DFT results

crystal, symmetry, case, experimental value, functional, remark, result
La3BiO, "Pm-3m, cubic", -, -, r²SCAN+rVV10, -, shortest La–O bond length 2.52 Å; shortest La–Bi bond length 3.57 Å
triniobium aluminide, "P4/mmm, tetragonal", (103) surface plane, -, DFT (r2SCAN), -, work function Φ 4.26 eV
Na2Al2O(BO3)2, "P-31c, trigonal", -, volume 11.78 Å³/atom (diffraction), DFT (r2SCAN), -, volume 11.8 Å³ per atom
TcRuSi, "I4mm, tetragonal", spin-orbit: if heavy, -, linear response in r²SCAN, -, r2SCAN electron-phonon coupling constant λ including any spin-orbit correction 0.72
cubic InSb(110)/rhombohedral BaTiO3(11-20) interface, -, -, -, r²SCAN+rVV10 with HSE06 band edges, -, barrier height for holes going from the film to the substrate 3.13 eV; barrier height for electrons going from the substrate to the film -0.45 eV
Y6WS12, R-3, -1.6% biaxial strain in the (0001) plane, -, TASK, -, electron effective mass m* 0.97 m0
RbSb2O4(PO4), "C2/c, monoclinic", -, -, DFT (r2SCAN), -, bulk modulus divided by modulus of rigidity 1.62; vl 5.87 km/s; vt 3.42 km/s; vm 3.79 km/s; θD 468 K; κ_min 1.2 W m-1 K-1
LaNi4P12, "Im-3, cubic", -, -, DFT (r2SCAN), -, modulus of rigidity 77.8 GPa; modulus of elasticity in tension 194 GPa; Poisson ratio 0.24; ρ 4.99 g cm⁻³; bulk modulus B 126 GPa; universal elastic anisotropy index 0.00
SnGe3RuP4, "P1, triclinic", -, -, DFT (PBEsol), doubtful, average electronic part of the relative permittivity 19.07; n∞ (orientational average) 4.367
TaFeGe, "Pnma, orthorhombic", no spin, -, DFT (r2SCAN), -, volume 13.9 Å³ per atom
BaAg2GeSe2S2, "C2, monoclinic", -, -, r²SCAN and r²SCAN+rVV10, -, optical dielectric constant 6.55; ionic contribution to the dielectric constant 5.20; refractive index (RI) 2.56; refractive index anisotropy (Δn) 0.224; sub-bandgap reflectance 0.192; high-frequency polarizability α∞ 30.8 Å³ per formula unit
Fe4Pt3Ni, C2/m, -, -, EAM (force field), -, G_Hill 46.72 GPa; Young's modulus E in the Hill approximation 129.3 GPa; Poisson's ratio νH in the Hill approximation 0.383; polycrystalline longitudinal sound velocity 4.108 km/s; vt (polycrystal) 1.786 km/s; Debye temperature from elastic constants 260.2 K